As measured, BaGe2 (I41/amd, 12 atoms per cell) is found to have a unit cell volume of 335.2 Å³.
As measured, SiP2O7 (P63, Z = 2, diffraction) is found to have a unit cell volume of 229.5 Å³.
LiBeAs (P4/nmm, Z = 2, X-ray diffraction) was studied experimentally, and its unit cell volume equals 87.41 Å³.
Co3BO5 (Pbam, 36 atoms per cell, diffraction) was studied experimentally, and its unit cell volume equals 340.9 Å³.
UP2Pb2O10 (P-1, Z = 2, diffraction) was studied experimentally, and its unit cell volume equals 460.6 Å³.
As measured, FeNi3 (AuCu3 I type (L1_2), Pm-3m, 4 atoms per cell) is found to have a unit cell volume of 44.55 Å³.
As measured, KFe3P3H4O12F2 (C2/c, Z = 4, 293 K, diffraction) is found to have a unit cell volume of 1120 Å³.
As measured, Ba7Al13 (P-3m1, 20 atoms per cell, 293 K, diffraction) is found to have a unit cell volume of 556.4 Å³.
As measured, ZnS (wurtzite, P63mc, Z = 2) is found to have a unit cell volume of 78.83 Å³.
NaMoP2O7 (P21/c, 44 atoms per cell, diffraction) was studied experimentally, and its unit cell volume equals 544.9 Å³.
Th2In (I4/mcm, 12 atoms per cell) was studied experimentally, and its unit cell volume equals 370.7 Å³.
As measured, BaB2O4 (R3c, hexagonal axes, 126 atoms per cell, 298 K, diffraction) is found to have a unit cell volume of 1728 Å³.
CuRh2Se4 (cubic spinel, Fd-3m, 56 atoms per cell, ceramic, X-ray diffraction) was studied experimentally, and its unit cell volume equals 1083 Å³.
As measured, YRh2 (MgCu2 type (C15), Fd-3m, 24 atoms per cell) is found to have a unit cell volume of 421.5 Å³.
BiCuOS (tetragonal ZrSiCuAs type, P4/nmm, 8 atoms per cell, powder, literature experiment) was studied experimentally, and its unit cell volume equals 128.1 Å³.
As measured, ThSe2 (Pnma, 12 atoms per cell, diffraction) is found to have a unit cell volume of 304.9 Å³.
As measured, NaNdSe2 (NaFeO2 type, R-3m, hexagonal axes, Z = 3) is found to have a unit cell volume of 325.7 Å³.
H3C6Br3N2 (Pca21, Z = 4, 173 K, diffraction) was studied experimentally, and its unit cell volume equals 867.6 Å³.
NdCo2P2 (I4/mmm, Z = 2, 295 K, powder X-ray diffraction) was studied experimentally, and its unit cell volume equals 146.7 Å³.
As measured, EuOBr (P4/nmm, Z = 2) is found to have a unit cell volume of 121.8 Å³.
As measured, Ti2O3 (R-3c, hexagonal axes, Z = 6, 298 K) is found to have a unit cell volume of 313 Å³.
LiInCr4O8 (cubic breathing-pyrochlore spinel, F-43m, Z = 4, synchrotron powder XRD) was studied experimentally, and its unit cell volume equals 593.5 Å³.
NdBi (NaCl type, Fm-3m, Z = 4) was studied experimentally, and its unit cell volume equals 265.1 Å³.
As measured, BeAu (P213, Z = 4, diffraction) is found to have a unit cell volume of 101.7 Å³.
ZrSnTe (P4/nmm, 6 atoms per cell, single crystal, 300 K, single-crystal X-ray diffraction) was studied experimentally, and its unit cell volume equals 143.6 Å³.
Er3Co29Si4B10 (P4/nmm, 92 atoms per cell, diffraction) was studied experimentally, and its unit cell volume equals 980.4 Å³.
Co2MgO4 (spinel, Fd-3m, Z = 8) was studied experimentally, and its unit cell volume equals 536 Å³.
As measured, BaNi12B6 (R-3m, hexagonal axes, 57 atoms per cell, diffraction) is found to have a unit cell volume of 607.3 Å³.
As measured, YbPtSb (half-Heusler MgAgAs type, F-43m, 12 atoms per cell, X-ray diffraction) is found to have a unit cell volume of 270.8 Å³.
As measured, K3Cu8Se6 (C2/m, 34 atoms per cell, 293 K, diffraction) is found to have a unit cell volume of 700.4 Å³.
NiBi3 (orthorhombic CaLiSi2-type, Pnma, Z = 4, Pnma setting, powder X-ray diffraction) was studied experimentally, and its unit cell volume equals 418.2 Å³.
As measured, AgPt3 (L1_2, Pm-3m, Z = 1) is found to have a unit cell volume of 58.86 Å³.